Calculated properties

| Crystal | Symmetry | System | Theory | Result | observed |
|---|---|---|---|---|---|
| triclinic GaPSe$_{2}$S$_{2}$ | P1 | at 600 K | r2SCAN+rVV10 | κ$_{lat}$ 2.5 W m-1 K-1; isotopically pure lattice thermal conductivity 2.5 W m-1 K-1; lattice thermal conductivity at a crystallite size of 100 nm 1.8 W m-1 K-1; lattice contribution to the thermal diffusivity 1.5 mm²/s; volumetric heat capacity at constant volume 1.67 MJ/(m³ K); heat-capacity-weighted anharmonic linewidth (% of frequency) 2.5 | - |
| In2ZrBr6 | P4/mnc | - | r2SCAN+rVV10 | convex hull distance ΔE$_{hull}$ 6 meV atom⁻¹; cohesive energy 3.48 eV per atom; density ρ 4.70 g/cm3 | - |
| delafossite PdCoO2 | R-3m | +1.5% uniaxial strain along [0001] | DFT (PBEsol) | lowest Γ-point phonon frequency excluding acoustic modes (imaginary reported as negative) 158.4 cm⁻¹; ρ$_{ab}$ (phonon-limited, 300 K) 3.078 μΩ cm; phonon-limited resistivity along the c axis at room temperature 263.4 μΩ cm; λ 0.052; electronic mean free path at room temperature 46.76 nm | unstrained PdCoO2 (R-3m): resistivity 1070 μΩ cm (single crystal, along c, 300 K); unstrained PdCoO2 (R-3m): resistivity 3.65 μΩ cm (in the basal plane, 300 K, four top contacts) |
| orthorhombic ErCsSiS$_{4}$ | P2$_{1}$2$_{1}$2$_{1}$ | - | HSEsol, of the electrons alone, at long wavelengths | birefringence 0.195; refractive index 2.062 | - |
| TaS$_{2}$(0001)/cubic CdSe(110) junction | - | - | r2SCAN+rVV10 | minimum atom–atom distance between film and substrate 3.14 Å; potential step due to the interface dipole 0.255 eV | - |
| BaSi(PO4)2 | C2/m | - | r2SCAN meta-GGA | P–O nearest-neighbor distance 1.52 Å; Si–O nearest-neighbor distance 1.73 Å; Ba–O nearest-neighbor distance 2.77 Å | - |
| hexagonal ordered TaW$_{0.5}$Mo$_{0.5}$P$_{2}$ | P$\bar{6}$m2 | - | SevenNet-l3i5 (machine-learned potential) | formation energy from the elements -0.83 eV per atom | - |
| La2Pd2O7 | Fd-3m | - | r2SCAN meta-GGA | max. principal κ$_{L}$ (300 K, BTE, r2SCAN) 8.92 W m-1 K-1 | - |